Experiment gives MgO (Fm-3m) a thermal conductivity of 60 W/(m K) (295 K). MgO in Fm-3m (temperature: 300) was studied in Boltzmann equation in PET-OMat, on a structure that the potential relaxed and DFT didn't, where its average lattice thermal conductivity at 300 K from the Boltzmann transport equation with a machine-learned potential equals 44.90 W m⁻¹ K⁻¹, its highest principal lattice thermal conductivity at 300 K from the Peierls–Boltzmann equation with a machine-learned force field equals 44.90 W m⁻¹ K⁻¹, its phonon thermal conductivity κph in the direction where it is lowest, from the Boltzmann equation with an ML potential at 300 K equals 44.90 W m⁻¹ K⁻¹, its max-to-min anisotropy ratio of the phonon thermal conductivity at 300 K from BTE calculations with a machine-learned force field equals 1.00, its average isotopically pure lattice thermal conductivity at 300 K (BTE, machine-learning potential) equals 49.66 W m⁻¹ K⁻¹ and its mode-averaged relative phonon linewidth ⟨Γ/ω⟩ (MLFF + BTE, 300 K) equals 0.90 %. Within Boltzmann equation in PET-MAD, on a structure that the potential relaxed and DFT didn't, RhCuO2 in P63/mmc (temperature: 300, grain: 1000) is found to have an average lattice thermal conductivity at 300 K from the Boltzmann transport equation with a machine-learned potential of 62.98 W m⁻¹ K⁻¹, a highest principal lattice thermal conductivity at 300 K from the Peierls–Boltzmann equation with a machine-learned force field of 66.99 W m⁻¹ K⁻¹, a phonon thermal conductivity κph in the direction where it is lowest, from the Boltzmann equation with an ML potential at 300 K of 54.97 W m⁻¹ K⁻¹, a max-to-min anisotropy ratio of the phonon thermal conductivity at 300 K from BTE calculations with a machine-learned force field of 1.22, an average isotopically pure lattice thermal conductivity at 300 K (BTE, machine-learning potential) of 64.70 W m⁻¹ K⁻¹ and a mode-averaged relative phonon linewidth ⟨Γ/ω⟩ (MLFF + BTE, 300 K) of 1.10 %. Y6Lu13N19 in R-3 (temperature: 300, grain: 50) was studied in Boltzmann equation in PET-MAD, on a structure that the potential relaxed and DFT didn't, where its average lattice thermal conductivity at 300 K from the Boltzmann transport equation with a machine-learned potential equals 11.02 W m⁻¹ K⁻¹, its highest principal lattice thermal conductivity at 300 K from the Peierls–Boltzmann equation with a machine-learned force field equals 11.30 W m⁻¹ K⁻¹, its phonon thermal conductivity κph in the direction where it is lowest, from the Boltzmann equation with an ML potential at 300 K equals 10.88 W m⁻¹ K⁻¹, its max-to-min anisotropy ratio of the phonon thermal conductivity at 300 K from BTE calculations with a machine-learned force field equals 1.04, its average isotopically pure lattice thermal conductivity at 300 K (BTE, machine-learning potential) equals 11.02 W m⁻¹ K⁻¹ and its mode-averaged relative phonon linewidth ⟨Γ/ω⟩ (MLFF + BTE, 300 K) equals 1.20 %. Within Boltzmann equation in PET-MAD, on a structure that the potential relaxed and DFT didn't, SnGaCuTe4 in I-4 (temperature: 300) is found to have an average lattice thermal conductivity at 300 K from the Boltzmann transport equation with a machine-learned potential of 4.94 W m⁻¹ K⁻¹, a highest principal lattice thermal conductivity at 300 K from the Peierls–Boltzmann equation with a machine-learned force field of 5.65 W m⁻¹ K⁻¹, a phonon thermal conductivity κph in the direction where it is lowest, from the Boltzmann equation with an ML potential at 300 K of 4.59 W m⁻¹ K⁻¹, a max-to-min anisotropy ratio of the phonon thermal conductivity at 300 K from BTE calculations with a machine-learned force field of 1.23, an average isotopically pure lattice thermal conductivity at 300 K (BTE, machine-learning potential) of 5.06 W m⁻¹ K⁻¹ and a mode-averaged relative phonon linewidth ⟨Γ/ω⟩ (MLFF + BTE, 300 K) of 1.46 %.